Calculated properties

NaFeS2 (space group I-42d) by r²SCAN linear response, Monte Carlo => Néel temperature by linear response 1023 K
Sm3Y2Pd2Sb (space group I-42m) by r2SCAN meta-GGA => volume 26.5 Å³/atom
TaWMo2 (space group Fm-3m) by EAM (force field) => lowest optical phonon at the zone centre (negative if imaginary) 160.3 cm⁻¹
Li4MgRh6Sb6 (space group Im-3m) by a learned potential, quasi-harmonic to first order, on a structure that the potential relaxed and DFT didn't => mean linear thermal expansion at 300 K by a learned potential 11.3 10⁻⁶/K, mean linear thermal expansion from 300 to 1000 K by a learned potential 12.0 10⁻⁶/K, mean Grüneisen parameter at 300 K by a learned potential 1.37, thermal pressure coefficient at 300 K by a learned potential 2.89 MPa/K, thermal expansion along a at 300 K by a learned potential 11.3 10⁻⁶/K, thermal expansion along b at 300 K by a learned potential 11.3 10⁻⁶/K
orthorhombic Ag2SO4 (space group Fddd), -3% (100) biaxial strain by DFT (PBEsol) => volume 13.4 Å³/atom; vs lab value: unstrained Ag2SO4 (Fddd): volume = 13.40 Å³/atom (diffraction)
wurtzite SiC, -0.8% (0001) biaxial strain by DFT (PBEsol) => computed band gap 2.01 eV; vs lab value: unstrained SiC (2H, P63mc): band gap = 3.3 eV (indirect)
CrV2N3 (space group R-3m) by DFT (PBE) => density 6.39 g/cm³, energy above competing phases 30 meV/atom, cohesive energy 6.04 eV/atom, states at Fermi level 0.33 per eV per atom
K2Mn5O10 (space group C2/m) by r²SCAN+U => density 4.36 g/cm³
NaMnN2 (space group I-42d) by r2SCAN meta-GGA => density 3.45 g/cm³, energy above competing phases 99 meV/atom, cohesive energy 3.77 eV/atom, states at Fermi level 0.27 per eV per atom
AlOCl (space group Pca21) by r²SCAN+rVV10 => density 2.37 g/cm³, energy above competing phases 39 meV/atom, cohesive energy 5.29 eV/atom; vs lab value: AlOCl (Pmmn): density = 2.6 g/cm³ (powder, X-ray density, X-ray diffraction)
YbInGa (space group P63mc) by BEEF-vdW => formation energy -0.42 eV/atom
AgCaCl3 (space group Cmcm), temperature: 300 by PET-OMAD, anharmonic (SCPH) (on a structure that the potential relaxed and DFT didn't) => lowest static frequency in the superlattice at 300 K by SCPH in a learned potential -28 cm⁻¹, static frequency of the softest mode that doubles the cell at 300 K by SCPH in a learned potential -28 cm⁻¹, anharmonicity σ at 300 K by SCPH in a learned potential 0.51
TiNbSi (space group P3m1) by r2SCAN meta-GGA => lowest optical phonon at the zone centre (negative if imaginary) 195.8 cm⁻¹
Ba2LaNbO6 (space group Fm-3m) by PET-OMat-S (machine-learned potential) => volume 16.9 Å³/atom; vs lab value: Ba2LaNbO6 (C2/m): volume = 15.61 Å³/atom (300 K, diffraction)
LiAlO2 (space group P3m1) by PBEsol0 => computed smallest direct gap 4.249 eV
marcasite-type FeSe2 by DFT (PBEsol) => volume 15.9 Å³/atom; vs lab value: volume = 16.48 Å³/atom (50 K, diffraction)
K2MnVBr6 (space group P21/c) by r²SCAN+U => computed least direct gap 2.46 eV
ThAl2C2 (space group P-3m1) by r²SCAN, from the optical spectrum => plasma energy of the free electrons 3.44 eV
ScRh3B (space group P3m1), NSP calculation by r2SCAN meta-GGA => density 8.65 g/cm³, cohesive energy 5.99 eV/atom, states at Fermi level 0.614 per eV per atom
HgZnSe2 (space group R3m) by Stillinger-Weber (force field) => shear modulus (Hill average) 22.44 GPa, Young's modulus (Hill average) 59.75 GPa, elastic constant C11 100.6 GPa, elastic constant C12 46.98 GPa, elastic constant C13 38.57 GPa, elastic constant C33 84.48 GPa
NaIrSn4 (space group I4/mcm) by r2SCAN meta-GGA => density 7.75 g/cm³, cohesive energy 3.72 eV/atom, states at Fermi level 0.22 per eV per atom
Cs2GeF6 (space group Fm-3m) by r2SCAN meta-GGA => formation energy -3.02 eV/atom
CsNbPt (space group P4/nmm) by r2SCAN meta-GGA => density 6.94 g/cm³, energy above competing phases 433 meV/atom, cohesive energy 4.31 eV/atom, states at Fermi level 0.71 per eV per atom
CaMn6Ga4Sn2 (space group P6/mmm) by a learned potential, which relaxed it where DFT didn't => volume, as a learned potential alone relaxes it 16.67 Å³ per atom, formation energy, as a learned potential alone relaxes it -0.198 eV per atom, energy above rivals, as a learned potential alone relaxes it 47 meV per atom